Calculated properties

When SrAu₂O₄ (I4₁/a) is calculated with DFT (PBE), the density is 8.91 g/cm³, the energy above competing phases is -207 meV/atom and the cohesive energy is 3.99 eV/atom.

We ran r²SCAN+rVV10 on Rb₂MgSiS₄ (C2) and found that its density is 2.61 g/cm³, its energy above competing phases is 31 meV/atom and its cohesive energy is 3.96 eV/atom.

When Li₂SnSe₃ (P3̄1m) is calculated with HSE06 hybrid DFT, the calculated least direct gap is 1.67 eV.

When KLiNb2O6 (C2) is calculated with DFT (PBEsol) (remark: doubtful), the formation energy is -2.60 eV/atom.

When ordered Ta₀.₅Nb₀.₅P₂ (Cm) is calculated with r2SCAN meta-GGA, the lattice constant a is 8.859 Å, the lattice constant b is 3.295 Å and the lattice constant c is 7.538 Å.

When B₇Se₂ (C2) is calculated with r²SCAN+rVV10, the magnetic moment is 0.00 μB/atom.

We ran r2SCAN meta-GGA on ordered Hf₀.₅Zr₀.₅Si₂ (I4̄m2) and found that its magnetic moment is 0.00 μB/atom.

We ran r²SCAN+rVV10 on NaCaAg2Te4 (I4mm) and found that its formation energy is -0.71 eV/atom.

When Ca₂NiSe (Cmcm) is calculated with r²SCAN, from the optical spectrum, the plasma energy of the free electrons is 2.09 eV.

We ran DFT (PBE) on ZrCuSn (F4̄3m) (wavelength: 633, thickness: 10) and found that its yellowness b* is -5, its chroma C* is 6, its share of sunlight that a flat surface absorbs is 53 %, its share of daylight that a film 10 nm thick passes is 24 % and its width of the hyperbolic range of photon energy is 0.00 eV.

We ran r²SCAN+rVV10 on SrNi₃O₆ (Cm) and found that its largest atomic moment is 1.57 μB, its magnetisation is 0.00 T and its lead of parallel spins over the best other order is -6 meV per magnetic atom.

We ran PET-OMAD-S (machine-learned potential) on Ca₂ZnN₂ (I4/mmm) and found that its lowest optical phonon at the zone centre (negative if imaginary) is 154.3 cm⁻¹, its mean lattice thermal conductivity at 300 K is 9.075 W/(m K), its lattice thermal conductivity across the c axis at 300 K is 8.566 W/(m K), its lattice thermal conductivity along the c axis at 300 K is 10.09 W/(m K) and its mean lattice thermal conductivity at 300 K with a single isotope of each element is 9.441 W/(m K).

We ran r²SCAN+D3(BJ) on a neutral O interstitial in rock-salt GaN (Fm-3m) (32-atom cell, Ga-rich) (remark: doubtful: it includes the strain energy of another functional's geometry) and found that its formation energy is 0.32 eV.

We ran r²SCAN+rVV10 on mitrofanovite Pt₃Te₄ (R3̄m) and found that its magnetic moment is 0.00 μB/atom.

We ran DFT-LDA on Ti3CN2 (P-3m1) and found that its volume is 9.3 Å³/atom.

When SrNi₅Sb₃ (Cmcm) (compare: mixture) is calculated with RPBE against the same mixture, the energy in RPBE above the mixture of its competing phases is -16 meV per atom.

When Ba₂Cu₆S₅ (P4̄m2) is calculated with r2SCAN meta-GGA, the density is 4.98 g/cm³, the cohesive energy is 4.03 eV/atom and the states at Fermi level is 0.054 per eV per atom.

We ran DFT-LDA on Ti3CdC (Pm-3m) and found that its Poisson's ratio (Hill average) is 0.229, its longitudinal speed of sound in a polycrystal is 7.189 km/s, its transverse speed of sound in a polycrystal is 4.262 km/s and its elastic Debye temperature is 579.2 K.

We ran DFT-LDA on the (100) face of AlVO₄ (I4̄m2) (7.4 Å thin film) and found that its surface electron affinity is 7.04 eV.

We ran r2SCAN meta-GGA on CsCdAlTe₃ (P222₁) and found that its calculated band gap is 1.53 eV.

We ran r²SCAN+rVV10, averaged at 300 K on Li2ThN2 (P-3m1) and found that its mean hole mass is 0.88 mₑ.

When Ta₂VB₆ (R3̄m) is calculated with rev-vdW-DF2 (remark: doubtful: it includes the strain energy of another functional's geometry), the formation energy is -0.70 eV/atom.

We ran r2SCAN meta-GGA on Pb₃GeS₄ (R3m) and found that its electron effective mass is 0.21 m_e.

We ran PBE+D3 on beta-cristobalite SiO₂ (I4̄2d) (P = 8 GPa) and found that its calculated band gap is 6.58 eV. Experimentally, SiO2 (phase not stated) at ambient pressure has a band gap of 9.0 eV (indirect).

We ran r2SCAN meta-GGA on Sr₂OsSbO₆ (P2₁/c) and found that its density is 6.96 g/cm³, its energy above competing phases is 175 meV/atom and its cohesive energy is 5.15 eV/atom.

When the (103) surface of LaNi2Ge2 (I4/mmm) (no spin) is calculated with r2SCAN meta-GGA, the surface energy is 1.05 J/m2.

When Sc₂Co₁₇ (R3̄m) is calculated with DFT (PBE), the formation energy is -0.09 eV/atom.

We ran Boltzmann equation in r²SCAN on delafossite CuRhO₂ (temperature: 300) and found that its mean lattice thermal conductivity in r2SCAN at 300 K is 77.0 W/(m K), its lattice thermal conductivity in its worst direction at 300 K by the Boltzmann equation in r2SCAN is 76.54 W/(m K), its ratio of the best direction's lattice thermal conductivity to the worst's at 300 K by the Boltzmann equation in r2SCAN is 1.02, its mean width of the phonons, as a share of their frequency, at 300 K by the Boltzmann equation in r2SCAN is 0.5 % and its share of the lattice thermal conductivity that is tunnelling between modes at 300 K by the Boltzmann equation in r2SCAN is 0.0 %.

We ran r²SCAN+rVV10 on SrLu₂O₂F₄ (P3̄m1) and found that its magnetic moment is 0.00 μB/atom.

When Mn3Ru3SiAs2 (P-62m) is calculated with r2SCAN meta-GGA, the largest atomic moment is 3.85 μB, the magnetisation is 1.19 T, the size of the spin polarisation at Fermi level is 9 % and the lead of parallel spins over the best other order is 53.7 meV per magnetic atom.

When NaSbF6 (Fm-3m) (-1.5% uniaxial strain along [111]) is calculated with DFT-LDA, the volume is 17.3 Å³/atom. When unstrained NaSbF6 (Fm-3m) is measured, the volume is 17.13 Å³/atom (diffraction).

When Cs₂Pb₂O₃ (R3̄m) is calculated with r²SCAN+rVV10, the density is 6.55 g/cm³, the energy above competing phases is 17 meV/atom and the cohesive energy is 3.74 eV/atom.